Formula & Symmetry & Functional & Result & measured \\
\hline
Rb2FeI4 & P21 & HSE06 hybrid DFT & computed minimum vertical gap between the valence and conduction bands 3.32 eV; computed E$_{g}$^SOC 3.18 eV & - \\
F$_{5}$InPd & P6$_{3}$/mmc, #194 & r2SCAN meta-GGA & computed minimum vertical gap between the valence and conduction bands 0.25 eV & - \\
C$_{9}$H$_{14}$O$_{3}$ & P$\bar{1}$, #2 & HSE06 hybrid DFT & computed minimum vertical gap between the valence and conduction bands 4.62 eV; computed E$_{g}$^SOC 4.58 eV & - \\
Ni$_{3}$Sb$_{4}$Zr$_{3}$ & I$\bar{4}$3d, #220 & HSE06 hybrid DFT & computed minimum vertical gap between the valence and conduction bands 0.88 eV & - \\
AgCaCl$_{5}$Zn & C2/c, #15 & HSE06 hybrid DFT & computed minimum vertical gap between the valence and conduction bands 4.96 eV; computed E$_{g}$^SOC 4.78 eV & - \\
Ag$_{2}$Mo$_{3}$O$_{16}$Te$_{3}$ & C2, #5 & HSE06 hybrid DFT & computed minimum vertical gap between the valence and conduction bands 3.40 eV; computed E$_{g}$^SOC 3.24 eV; computed spin-orbit-corrected direct band-gap energy 3.33 eV & band gap = 2.85 eV, band gap = 2.85 eV \\
Ba$_{2}$In$_{2}$Se$_{5}$ & Pbca, #61 & MS2 & computed minimum vertical gap between the valence and conduction bands 1.80 eV & - \\
Cl$_{6}$EuFr$_{2}$Na & Fm$\bar{3}$m, #225 & HSE06 hybrid DFT & computed minimum vertical gap between the valence and conduction bands 2.57 eV & - \\
KO$_{6}$Sb$_{2}$Ta & Pa$\bar{3}$, #205 & r2SCAN meta-GGA & computed minimum vertical gap between the valence and conduction bands 3.51 eV & - \\
VReS4 & Pmma & HSE06 hybrid DFT & computed minimum vertical gap between the valence and conduction bands 1.70 eV; computed E$_{g}$^SOC 1.05 eV & - \\
potassium metasilicate (K$_{2}$SiO$_{3}$) & P2$_{1}$/c, #14 & r²SCAN0 & computed minimum vertical gap between the valence and conduction bands 6.67 eV & - \\
AcLa$_{2}$Na$_{3}$Se$_{6}$ & C2/m, #12 & HSE06 hybrid DFT & computed minimum vertical gap between the valence and conduction bands 3.12 eV; computed E$_{g}$^SOC 2.80 eV; computed spin-orbit-corrected direct band-gap energy 3.08 eV & - \\
AlLi$_{3}$O$_{4}$Rb$_{2}$ & Ibam, #72 & HSE06 hybrid DFT & computed minimum vertical gap between the valence and conduction bands 5.89 eV; computed E$_{g}$^SOC 5.73 eV & - \\
CaO$_{6}$SrTi$_{2}$ & Pmc2$_{1}$, #26 & HSE06 hybrid DFT & computed minimum vertical gap between the valence and conduction bands 3.96 eV; computed E$_{g}$^SOC 3.92 eV; mass per unit volume 4.60 g cm⁻³; E$_{hull}$ (compound itself excluded from the hull) 12 meV/atom & - \\
selenium disulfide (SeS$_{2}$) & P$\bar{3}$m1, #164 & HSE06+D3 & computed minimum vertical gap between the valence and conduction bands 1.39 eV; computed E$_{g}$^SOC 1.02 eV; mass per unit volume 4.00 g cm⁻³; E$_{hull}$ (compound itself excluded from the hull) 366 meV/atom & - \\
I$_{6}$InTiV & C2, #5 & HSE06 hybrid DFT & computed minimum vertical gap between the valence and conduction bands 1.55 eV; computed E$_{g}$^SOC 1.39 eV & - \\